DFT results

- H2BOF3 (P21/c): r²SCAN+rVV10 electron mass (at 13° from the normal to the bc plane) 0.60 m_e, electron mass (along b) 0.62 m_e, electron mass (at 13° from c) 0.65 m_e
- CoCu8 (I4/mmm): EAM (force field) elastic constant C44 79.63 GPa, Poisson's ratio (Hill average) 0.332, longitudinal speed of sound in a polycrystal 4.761 km/s, transverse speed of sound in a polycrystal 2.389 km/s, elastic Debye temperature 350.9 K
- Zr3Al (Pm-3n): r2SCAN energy of formation -0.26 eV per atom
- ScPtNS (P4/mmm): revTPSS (remark: doubtful) reflectance at 589 nm 49.52 %, extinction coefficient at 589 nm 2.553
- NaBa5Pd2 (Immm): r2SCAN resistivity times mean free path along worst axis 51.5 ×10⁻¹⁶ Ω m², spin polarisation of current -9 %
- La4Ni3Sb8 (P-4m2): r²SCAN+rVV10 states at the Fermi level per eV per atom of its element (La 5d) 0.51, states at the Fermi level per eV per atom of its element (La 4f) 0.10, states at the Fermi level per eV per atom of its element (Ni 3d) 0.93, states at the Fermi level per eV per atom of its element (Sb 5s) 0.027, states at the Fermi level per eV per atom of its element (Sb 5p) 0.42
- β-Y2Si2O7 (C2/m), nickel replacing yttrium (NiY): r²SCAN with HSE06 band edges zero phonon line (electron capture at charge 0) 5.05 eV, relaxation energy (electron capture at charge 0) 0.78 eV, mean phonon energy (electron capture at charge 0) 82 meV, lower bound on the Huang Rhys factor (electron capture at charge 0) 9.6, classical barrier to nonradiative capture (electron capture at charge 0) 5.84 eV, emission peak if radiative (electron capture at charge 0) 4.27 eV
- ordered HfS1.25Se0.25Te0.5 (Pm), nanosheet, layer number N = 1: r²SCAN+D3(BJ) cleavage energy 0.29 J/m²
- NaCuCo2O4 (P-3m1), temperature: 300, mass of: Na, mass: 63.5: Boltzmann equation in PET-MAD, on a structure that the potential relaxed and DFT didn't, with Na's mass set to 63.5 mean lattice thermal conductivity at 300 K by the Boltzmann equation in a learned potential, with one element's mass changed 41.85 W/(m K), lattice thermal conductivity in its best direction at 300 K by the Boltzmann equation in a learned potential, with one element's mass changed 55.18 W/(m K), lattice thermal conductivity in its worst direction at 300 K by the Boltzmann equation in a learned potential, with one element's mass changed 15.19 W/(m K), ratio of the best direction's lattice thermal conductivity to the worst's at 300 K by the Boltzmann equation in a learned potential, with one element's mass changed 3.63, mean lattice thermal conductivity with one isotope of each element at 300 K by the Boltzmann equation in a learned potential, with one element's mass changed 42.56 W/(m K), mean width of the phonons, as a share of their frequency, at 300 K by the Boltzmann equation in a learned potential, with one element's mass changed 0.73 %
- ScMnPt2 (I4/mmm): r2SCAN volume 16.1 Å³ per atom
- Sr2Ca6Pt (Fm-3m): r2SCAN shear modulus 9.6 GPa, Young's modulus 24.3 GPa, Poisson ratio 0.27, density 2.70 g/cm³, hydrostatic bulk modulus 17.7 GPa, universal anisotropy index 1.3
- La2Pt2Al (C2/c): r2SCAN nearest neighbours (Pt–Al) 2.64 Å, nearest neighbours (La–Pt) 3.07 Å
- PtOF2 (Pca21), Ni on Pt's site: HSE06 (remark: further charges may be stable) transition level above valence band (-1/-2) 2.14 eV, transition level below conduction band (-1/-2) 0.27 eV
- oxide argyrodite Li6O(PO4)Br, ion: Li, by: vacancy, directions: 1: r²SCAN (on a learned potential's structures, which DFT didn't relax again where its forces were small, with any size correction from that potential's own relaxations) migration barrier for Li by vacancies along the easiest path 0.37 eV
- CaAg8Zn4 (I4/mmm): r2SCAN width of hyperbolic range 0.00 eV, mean interband ε2 from 800 to 2500 nm 40
- Pm-3m FeCo(110) on P4/nmm SrTiN2(001): r²SCAN+rVV10 shortest distance across 1.97 Å, interface dipole 3.26 eV
- RbTlGeO2S (P-1): r2SCAN energy above hull 80 meV/atom, cohesive energy 3.90 eV/atom, density 5.10 g/cm³, formation energy with spin-orbit coupling -1.314 eV/atom
- BaMoO4 (P21/m), CB electrons: HSE06+SOC (remark: The electrons are so heavy that they may hop rather than move in bands, which the calculation assumes) Seebeck coefficient at 600 K (doping 1e+18 per cm³) -848 μV/K, Seebeck coefficient at 600 K (doping 1e+19 per cm³) -649 μV/K, Seebeck coefficient at 600 K (doping 1e+20 per cm³) -451 μV/K, Seebeck coefficient at 600 K (doping 1e+21 per cm³) -253 μV/K
- GaSb(110) (F-43m) on Gd2O3(110) (Ia-3): r²SCAN+rVV10 with HSE06 band edges (remark: 4f levels left out) valence offset (film less substrate) 2.46 eV, conduction offset (film less substrate) -2.32 eV
- Ba2Pd2Au (C2/m): r2SCAN unscreened plasma energy of free electrons 2.29 eV, least unscreened plasma energy over polarisations 1.72 eV, lowest plasmon 20.24 eV, sunlight absorbed by an opaque piece 55 %, daylight through a 10 nm film 38 %, width of hyperbolic range 0.00 eV
- BaAu2InSe4 (I222): r²SCAN+rVV10 quadrupole coupling size (In) 11.4 MHz, highest NQR line (In) 1.81 MHz, field gradient Vzz (Se) -30.3 ×10²¹ V/m², field gradient's asymmetry (Se) 0.51
- SnSe2 (Fd-3m): mBEEF volume 27.6 Å³ per atom [experiment: SnSe2 (P-3m1): volume 25.74 Å³/atom (diffraction)]
- MgHg2Se2S (Cmc21): HSE06 computed least direct gap 1.28 eV, computed band gap with spin-orbit coupling 1.21 eV
- MgB2C2 (Cmce), hydrogen at an interstitial site (H_i): r²SCAN with HSE06 band edges transition level above valence band (+1/-1) 1.32 eV, transition level below conduction band (+1/-1) 0.57 eV
- RhCd2Zn3 (P4/mmm): r²SCAN+SOC volume 16.2 Å³ per atom
- BaSi4O9 (P-6c2), silicon vacancy (VSi), 6k site at (0.45, 0.03, 0.25): r²SCAN with HSE06 band edges emission width at 300 K (electron capture at charge -1) 1.02 eV
- In4Sn (C2/m), tin-119 Mössbauer spectra: r2SCAN isomer shift against CaSnO3 or SnO2 (Sn) 2.88 mm/s
- SrHf(AsO4)2 (P-3): r2SCAN electron mass (in the ab plane) 0.43 m_e, electron mass (along c) 1.1 m_e
- Li4Ni3Fe3Sn2O16 (Cm): r²SCAN+U net spin moment (with spin-orbit coupling) 12.00 μB per formula unit
- Tb3Mn3Ga2Si (P-62m): r2SCAN states at the Fermi level 0.46 per eV per atom
- BaB5O7F3 (Cmc21), at 300 K: r2SCAN cubic forces at classical thermal displacements percent of harmonic 11, four phonon percent of heat carrying phonons scattering 30, tunnelling percent of conductivity 35
- Ba2MnZn2As2O2 (I4/mmm): optB88-vdW density of states within about 0.2 eV of the Fermi level 0.338 states/eV per atom, spin polarisation near the Fermi level -74.96 %, largest spin moment on one atom 4.122 μB